First-principles data

Compound	Symmetry	Case	observed	Theory	Result
In2AuMg6	P-62m	-	-	r2SCAN meta-GGA	CIELAB lightness L* 90; color coordinate a* 1; CIELAB yellow-blue coordinate b* -1; chroma C* 2
CH5O3P	P21/c	-	-	r2SCAN+rVV10	mean Bader atomic volume of carbon 13.0 Å^3; mean Bader atomic volume of hydrogen 4.3 Å^3; mean Bader atomic volume of phosphorus 3.5 Å^3; mean Bader atomic volume of oxygen 17.9 Å^3
cubic indium(III) nitride	-	+1.6% biaxial strain in (001), no Poisson relaxation	-	vdW-DF2	lowest Γ-point phonon frequency excluding acoustic modes (imaginary reported as negative) 384.6 cm-1
AuGe2S2	C2/m	-	-	r2SCAN+rVV10	mean ε2 over 800–2500 nm (interband only, no Drude term) 8.2
VThO4Cl	C2/m	-	-	r2SCAN meta-GGA	volume per atom 17.5 Å³ per atom
V4CrCo	P4/mmm	-	-	r2SCAN meta-GGA	ε_2 at 0.5 eV excluding the intraband (Drude) term 74; ε_2 at 0.75 eV excluding the intraband (Drude) term 50; ε_2 at 1 eV excluding the intraband (Drude) term 33; ε_2 at 1.25 eV excluding the intraband (Drude) term 36; ε_2 at 1.5 eV excluding the intraband (Drude) term 37; ε_2 at 2 eV excluding the intraband (Drude) term 29
CuLaS2	P21/c	holes	-	HSE06 + spin-orbit coupling	maximum S²σ/τ at 300 K for abs(S) ≥ 100 μV/K 4.2 ×10¹⁰ W/(m K² s); maximum S²σ/τ at 600 K for abs(S) ≥ 100 μV/K 15 ×10¹⁰ W/(m K² s)
GaHf2Sb3	P-4m2	pressure: 3 GPa	-	HISS	calculated electronic band gap 0.00 eV
Ga2YGe2	P-3m1	-	-	DFT (PBEsol)	intrinsic resistivity at 300 K 17.5 uOhm cm
Sn2NiSc2	C2/m	-	-	r2SCAN meta-GGA	CIELAB lightness L* 73; color coordinate a* 2; CIELAB yellow-blue coordinate b* 0.00; chroma C* 2
CoRu3V4	P4/mmm	point defect Mo_Ru (8-fold site), 1 out of 12	-	vdW-DF2	density of electronic states g(E) within roughly 0.4 eV on either side of the Fermi level 1.414 states/eV per atom; spin polarisation of the electronic states near the Fermi level 4.20 %; M_tot per cell 8.497 μ_B; maximum spin magnetic moment on a single atom 1.152 μ_B
GaInAuZr	Pmmm	-	-	r2SCAN meta-GGA	mean ε2 over 800–2500 nm (interband only, no Drude term) 25
gammas-lithium iron orthosilicate	-	T = 300 K	-	r2SCAN+U	frequency at 50% cumulative lattice thermal conductivity 63 cm-1; frequency at 90% cumulative lattice thermal conductivity 158 cm-1
Ga2Bi2Se5	P-3m1	-	-	r2SCAN+rVV10	density of electronic states g(E) within roughly 0.2 eV on either side of the Fermi level 0.179 states/eV per atom
AuK2OH	P21/m	-	-	r2SCAN meta-GGA	m*_DOS (electrons) 0.84 mₑ; effective density of states in the conduction band at 300 K 1.9e+19 cm^-3; energy separation to the next conduction band 0.19 eV; effective mass of a hole (m*_h) 1.2 mₑ; density of states effective mass of holes 8.4 mₑ; 300 K effective density of valence-band states N_V 6.1e+20 cm^-3
Pd2NiSe4	C2/m	-	-	r2SCAN meta-GGA	free-carrier plasma frequency 3.88 eV; √⟨v_F²⟩ 4.75 ×10⁵ m/s; ρλ 16.7 ×10⁻¹⁶ Ω m²; lowest plasma frequency ω_p 3.39 eV; maximum Drude plasma frequency 4.67 eV; ρ × λ (best axis) 12.0 ×10⁻¹⁶ Ω m²
SrCa3Au4	P4/mmm	-	-	r2SCAN meta-GGA	dip position in the reflection spectrum 500 nm; reflectance R(λ_dip) 29 %
VScGe	P4/nmm	-	-	r2SCAN meta-GGA	volume per atom 17.0 Å³ per atom
Sc4Co7Ge6	Im-3m	-	-	r2SCAN meta-GGA	DOS(E_F) 0.30 per eV per atom
Ca3ZnIn2	Cmmm	-	-	r2SCAN meta-GGA	number of 3d electrons per zinc atom in filled states 10; Zn 3d-band center vs. E_F (occupied states) -7.15 eV; number of 5s electrons per indium atom in filled states 1.6; In 5s-band center vs. E_F (occupied states) -5.25 eV; number of 5p electrons per indium atom in filled states 2.9; In 5p-band center vs. E_F (occupied states) -1.54 eV
FeCo2Cl6	Ibam	-	-	r2SCAN+U+rVV10	number of 3d electrons per cobalt atom in filled states 7.2; normalized first moment of the occupied Co 3d projected density of states about the VBM -3.66 eV; number of 3d electrons per iron atom in filled states 6.2; normalized first moment of the occupied Fe 3d projected density of states about the VBM -3.59 eV; number of 3p electrons per chlorine atom in filled states 5.6; normalized first moment of the occupied Cl 3p projected density of states about the VBM -2.78 eV
FeCo4Ni4	I4/mmm	-	-	r2SCAN meta-GGA	maximum ρλ over the transport axes 8.11 ×10⁻¹⁶ Ω m²; spin polarization of the current 72 %
HfGeSe	P4/nmm	-	a = 3.69, c = 8.2 Å, density = 9.8 g/cm³ (tetragonal, X-ray density from lattice parameters)	DFT (PBEsol)	cell parameter a 3.668 Å; unit-cell edge length c 8.147 Å; crystal density 10.00 g cm⁻³; ⟨d_NN⟩ 2.710 Å
Zn15Pd2La2	R-3m	-	-	r2SCAN meta-GGA	elastic tensor component C11 164 GPa; elastic tensor component C12 60.2 GPa; elastic tensor component C13 57.9 GPa; elastic tensor component C33 146 GPa; elastic tensor component C44 37.6 GPa; elastic tensor component C14 -1.5 GPa